DFT results

Compound	Symmetry	Case	Functional	Remark	Result	experimental value
Pt7Mg	No. 225	-	LAK	-	density of states within about 0.4 eV of the Fermi level 1.031 states/eV per atom	-
PtCuLa4Ba2O10	No. 65	-	r²SCAN	-	net magnetic moment 0.06 μB/atom	-
Ru2Ti2Si	No. 166	-	r²SCAN	-	volume 14.0 Å³/atom	-
HfGe3O8	No. 9	-	r²SCAN	-	volume 9.9 Å³/atom	-
MgCa2TeO6	No. 14	-	r²SCAN	-	hole mass (at 11° from a) 4.3 m_e; hole mass (at 11° from the normal to the ab plane) 6.4 m_e; hole mass (along b) 6.5 m_e	-
gadolinium monosilicide	No. 62	-	r²SCAN	-	wavelength (dip in reflectance) 570 nm; reflectance (dip in reflectance) 42 %	-
ThY3K4S8	No. 166	-	r²SCAN+rVV10	-	electrons per atom (filled shells, K 3p) 6.0; band centre from the Fermi level (filled shells, K 3p) -15.54 eV; electrons per atom (filled shells, Y 4d) 1.8; electrons per atom (filled shells, Th 6d) 2.4; electrons per atom (filled shells, Th 5f) 0.6; band centre from the Fermi level (filled shells, Th 5f) -3.91 eV	-
orthorhombic AlNbTi2	-	(010) surface	r²SCAN	-	work function 4.53 eV	-
CuCd2P2O8	No. 2	at 600 K	r²SCAN	-	cubic forces at classical thermal displacements percent of harmonic 20; four phonon percent of heat carrying phonons scattering 26; tunnelling percent of conductivity 21	-
Re3Te4Cl	P-1	-	r²SCAN+rVV10	-	energy above hull 0.0 meV/atom; cohesive energy 4.73 eV/atom; density 9.02 g/cm³; formation energy with spin-orbit coupling -0.278 eV/atom	-
BiMnPa2O8	I-4	-	r²SCAN shifted to the HSE06 gap	-	calculated onset above band gap 0.07 eV; onset of direct absorption at 10 per μm 3.91 eV; direct absorption at 589 nm 1.4 per μm; efficiency of an ideal solar cell 0.5 μm thick by direct absorption 20.0 %	-
C12H8N2O4Zn	No. 43	-	r²SCAN+rVV10	-	hole density of states mass 8.4 m_e; effective density of valence states at 300 K 6.1e+20 per cm³; distance to the next valence band 0.00 eV	-
SnZnCa2	No. 38	-	r²SCAN	-	wavelength (dip in reflectance) 540 nm; reflectance (dip in reflectance) 37 %	-
SnZnMg	No. 194	-	GGA-PBEsol	-	lowest optical phonon at the zone centre (negative if imaginary) 54.04 cm⁻¹	-
amorphous La57Ti33Al10 oxide	-	-	r²SCAN	a learned potential made the glass	static dielectric constant 21.187	-
Ba3MnTa4O15	P4/mbm	-	r²SCAN	-	mean spins with what they induce (Mn) 2.93 μB	-
IrRu7	No. 35	-	PET-MAD-S 1.6 (machine-learned potential)	-	bulk modulus 265 GPa	-
TiHfLa2O4N2	No. 7	-	Meep, on r²SCAN with the gap of HSE06	-	efficiency of a flat lens's zone at 532 nm 64 %	-
Zr3IrS	Cmcm	(130) surface, ending in ZrIr over 2 Zr	r²SCAN	-	work function 3.91 eV	-
PtCsTeO6	No. 149	-	HSE	-	sizes of the largest moments within atomic spheres (Pt) 0.33 μB; sizes of the largest moments within atomic spheres (O) 0.21 μB	-
AlAu6Ba	No. 123	-	r²SCAN	-	reflectance (450 nm) 47 %; reflectance (550 nm) 65 %; reflectance (633 nm) 71 %; reflectance (650 nm) 72 %	-
Y2LiRbO4	No. 63	-	HSE	-	calculated least direct gap 5.20 eV; calculated band gap with spin-orbit coupling 5.15 eV	-
rock-salt ytterbium(II) oxide	-	-	r²SCAN	-	bulk modulus 132 GPa	bulk modulus = 130 GPa (give or take 10, by x-ray diffraction under pressure)
Cu2AlBS4	I-4	electrons	r²SCAN with spin–orbit coupling	-	highest power factor over relaxation time (300 K) 9.9 ×10¹⁰ W/(m K² s); highest power factor over relaxation time (600 K) 29 ×10¹⁰ W/(m K² s); highest power factor over relaxation time (900 K) 52 ×10¹⁰ W/(m K² s)	-
Hf2YN3	No. 164	+1% uniaxial strain along [0001]	SevenNet-0 (machine-learned potential)	-	lowest optical phonon at the zone centre (negative if imaginary) 79.83 cm⁻¹	-
ordered CrSe0.5S1.5	No. 156	(0001) surface, top layer S, then Cr, S and Se, from the bulk band edges	HSE	-	surface ionization energy 6.44 eV	-
PuMnAg2O6	No. 2	-	r²SCAN+U	-	other spins edge below the valence band top 0.34 eV; other spins edge above the conduction band bottom 1.26 eV	-
FeMgRbCsH6	No. 156	-	HSE06+BSE	-	energy of the lowest bright exciton 2.920 eV	-
Sn5PdAs4	No. 139	-	r²SCAN	-	absorption of a small sphere in water (400 to 700 nm) 8.0 μm²/μm³; absorption of a small sphere in water (700 to 1350 nm) 2.6 μm²/μm³	-
chalcopyrite CuTlS2	-	(110) surface, top layer S, then TlCu	r²SCAN	-	tensile surface stress averaged over directions 0.0 N/m	-
Mn4TaZr	No. 160	-	r²SCAN	-	quadrupole coupling size (Ta) 366 MHz; highest NQR line (Ta) 78.4 MHz	-
tin niobate	No. 15	gap: HSE06, wavelength: 589, thickness: 500	r²SCAN with independent particles and HSE06's gap	-	spread of the onset of absorption between polarisations 0.22 eV; absorption coefficient at 589 nm 0.00 per μm; limiting solar efficiency of a film 500 nm thick 8.7 %; electronic permittivity by independent particles 5.91	-